Computed values

According to PBEsol on HSE06 bands + spin-orbit coupling, zinc-blende CdS [F-43m] (-1.5% biaxial strain in the (111) plane) has an electron mobility at 300 K (mean over directions) of 389.1 cm²/(V s), an electron mobility at 300 K (in the strained plane, on average) of 377.6 cm²/(V s), an electron mobility at 300 K (normal to the strained plane) of 412.2 cm²/(V s), a hole mobility at 300 K (mean over directions) of 34.65 cm²/(V s), a hole mobility at 300 K (in the strained plane, on average) of 41.58 cm²/(V s) and a hole mobility at 300 K (normal to the strained plane) of 20.79 cm²/(V s). As measured, unstrained CdS (P63mc) has a hole mobility of 50 cm²/(V s) (300 K, pure). As measured, unstrained CdS (sphalerite, F-43m) has an electron mobility of 20 cm²/(V s). At the PBEsol on HSE06 bands + spin-orbit coupling level, 2H-ZnS (+1.5% biaxial strain in the (0001) plane) shows an electron mobility at 300 K (mean over directions) of 431.0 cm²/(V s), an electron mobility at 300 K (in the strained plane, on average) of 431.4 cm²/(V s), an electron mobility at 300 K (normal to the strained plane) of 430.3 cm²/(V s), a hole mobility at 300 K (mean over directions) of 42.93 cm²/(V s), a hole mobility at 300 K (in the strained plane, on average) of 34.69 cm²/(V s) and a hole mobility at 300 K (normal to the strained plane) of 59.41 cm²/(V s). Experimentally, unstrained ZnS (phase not stated) has an electron mobility of 180 cm²/(V s) (300 K, high-purity) and a hole mobility of 10 cm²/(V s) (300 K, high purity). At the PBEsol on HSE06 bands + spin-orbit coupling level, MgZnO2 [R3m] (-0.75% biaxial strain in the (0001) plane) shows an electron mobility at 300 K (mean over directions) of 189.6 cm²/(V s), an electron mobility at 300 K (in the strained plane, on average) of 184.8 cm²/(V s) and an electron mobility at 300 K (normal to the strained plane) of 199.2 cm²/(V s). According to PBEsol on HSE06 bands + spin-orbit coupling, zinc-blende CdTe [F-43m] has an electron mobility at 300 K (mean over directions) of 1287 cm²/(V s), an electron mobility at 300 K (in the strained plane, on average) of 1287 cm²/(V s), an electron mobility at 300 K (normal to the strained plane) of 1287 cm²/(V s), a hole mobility at 300 K (mean over directions) of 102.5 cm²/(V s), a hole mobility at 300 K (in the strained plane, on average) of 102.5 cm²/(V s) and a hole mobility at 300 K (normal to the strained plane) of 102.5 cm²/(V s). In experiments on it, the electron mobility is 1050 cm²/(V s) (zincblende, 300 K, high purity) and the hole mobility is 100 cm²/(V s) (295 K). At the PBEsol on HSE06 bands + spin-orbit coupling level, ZnO [F-43m] (-1.2% uniaxial strain along [110]) shows an electron mobility at 300 K (mean over directions) of 311.3 cm²/(V s), an electron mobility at 300 K (along the stress) of 305.9 cm²/(V s) and an electron mobility at 300 K (across the stress, on average) of 313.9 cm²/(V s). In experiments on unstrained ZnO (zincite, P63mc), the electron mobility is 200 cm²/(V s) (lattice mobility). According to PBEsol on HSE06 bands + spin-orbit coupling, cubic BP (-0.75% biaxial strain in the (110) plane) has an electron mobility at 300 K (mean over directions) of 1370 cm²/(V s), an electron mobility at 300 K (in the strained plane, on average) of 985.1 cm²/(V s), an electron mobility at 300 K (normal to the strained plane) of 2139 cm²/(V s), a hole mobility at 300 K (mean over directions) of 1363 cm²/(V s), a hole mobility at 300 K (in the strained plane, on average) of 1677 cm²/(V s) and a hole mobility at 300 K (normal to the strained plane) of 735.0 cm²/(V s). In experiments on unstrained BP (sphalerite, low-temperature, F-43m), the hole mobility is 70 cm²/(V s) (298 K). In experiments on unstrained BP (zincblende, F-43m), the electron mobility is 40 cm²/(V s) (300 K, approximate).